Calculations on indium antimonate (#14) (temp. 600 K) with r²SCAN yield a lattice thermal conductivity (a) of 9.2 W/(m K), a lattice thermal conductivity (b) of 8.7 W/(m K) and a lattice thermal conductivity (c) of 10 W/(m K). Calculations on Zn2GeSe4 (#121) (temp. 300 K) with r²SCAN yield a lattice thermal conductivity of 6.8 W/(m K), an isotopically pure lattice thermal conductivity of 7.1 W/(m K), a lattice thermal conductivity in 100 nm grains of 3.5 W/(m K), a lattice thermal diffusivity of 4.3 mm²/s, an isochoric heat capacity of 1.60 MJ/(m³ K) and a heat capacity weighted anharmonic linewidth percent of frequency of 0.95. Calculations on PbBi4Te7 (#164) (temp. 300 K) with r²SCAN+rVV10 yield a lattice thermal conductivity of 1.2 W/(m K), an isotopically pure lattice thermal conductivity of 1.2 W/(m K), a lattice thermal conductivity in 100 nm grains of 0.94 W/(m K), a lattice thermal diffusivity of 1.0 mm²/s, an isochoric heat capacity of 1.17 MJ/(m³ K) and a heat capacity weighted anharmonic linewidth percent of frequency of 2.3. In the lab, it shows a thermal conductivity of 0.52 W/(m K) (along c, 295 K, less the electrons' part, phonon part of the measured thermal conductivity). With r²SCAN+U, we obtain for orthorhombic samarium manganite (temp. 300 K) a lattice thermal conductivity of 6.4 W/(m K), an isotopically pure lattice thermal conductivity of 6.5 W/(m K), a lattice thermal conductivity in 100 nm grains of 4.3 W/(m K), a lattice thermal diffusivity of 2.3 mm²/s, an isochoric heat capacity of 2.80 MJ/(m³ K) and a heat capacity weighted anharmonic linewidth percent of frequency of 1.8. Calculations on NiIrSbO6 (P42nm) (at 300 K) with r²SCAN+U yield a lattice thermal conductivity of 30 W/(m K), an isotopically pure lattice thermal conductivity of 31 W/(m K), a lattice thermal conductivity in 100 nm grains of 14 W/(m K), a lattice thermal diffusivity of 11 mm²/s, an isochoric heat capacity of 2.77 MJ/(m³ K) and a heat capacity weighted anharmonic linewidth percent of frequency of 0.72. Calculations on Ca2AsI (R-3m) (at 600 K) with r²SCAN+rVV10 yield a lattice thermal conductivity of 1.2 W/(m K), an isotopically pure lattice thermal conductivity of 1.2 W/(m K), a lattice thermal conductivity in 100 nm grains of 1.0 W/(m K), a lattice thermal diffusivity of 0.86 mm²/s, an isochoric heat capacity of 1.35 MJ/(m³ K) and a heat capacity weighted anharmonic linewidth percent of frequency of 4.7. With r²SCAN, we obtain for Zr3Ge (#86) (temp. 300 K) (remark: metallic, and in good metals electrons carry most of the heat; the lattice part leaves out scattering by electrons, so may be too high) a lattice thermal conductivity (a) of 4.1 W/(m K), a lattice thermal conductivity (b) of 4.1 W/(m K) and a lattice thermal conductivity (c) of 5.0 W/(m K). Calculations on ZnCr2O6 (#12) (temp. 300 K) with r²SCAN+U yield a lattice thermal conductivity of 2.0 W/(m K), an isotopically pure lattice thermal conductivity of 2.0 W/(m K), a lattice thermal conductivity in 100 nm grains of 1.8 W/(m K), a lattice thermal diffusivity of 0.82 mm²/s, an isochoric heat capacity of 2.45 MJ/(m³ K) and a heat capacity weighted anharmonic linewidth percent of frequency of 7.7. With r²SCAN, we obtain for Sc2In4O9 (#165) (temp. 600 K) a lattice thermal conductivity (a) of 4.9 W/(m K), a lattice thermal conductivity (b) of 4.9 W/(m K) and a lattice thermal conductivity (c) of 4.9 W/(m K). With r²SCAN, we obtain for Ca3YRhO6 (#167) (temp. 600 K) a lattice thermal conductivity of 2.1 W/(m K), an isotopically pure lattice thermal conductivity of 2.1 W/(m K), a lattice thermal conductivity in 100 nm grains of 1.9 W/(m K), a lattice thermal diffusivity of 0.67 mm²/s, an isochoric heat capacity of 3.09 MJ/(m³ K) and a heat capacity weighted anharmonic linewidth percent of frequency of 6.4. With r²SCAN+rVV10, we obtain for ordered MgTe0.5Se0.5 (#8) (temp. 300 K) a lattice thermal conductivity (a) of 8.2 W/(m K), a lattice thermal conductivity (b) of 11 W/(m K) and a lattice thermal conductivity (c) of 8.9 W/(m K). Calculations on Zn2Sn3O8 (C2/m) (at 600 K) with r²SCAN yield a lattice thermal conductivity of 8.4 W/(m K), an isotopically pure lattice thermal conductivity of 8.5 W/(m K), a lattice thermal conductivity in 100 nm grains of 4.9 W/(m K), a lattice thermal diffusivity of 2.7 mm²/s, an isochoric heat capacity of 3.11 MJ/(m³ K) and a heat capacity weighted anharmonic linewidth percent of frequency of 2.8.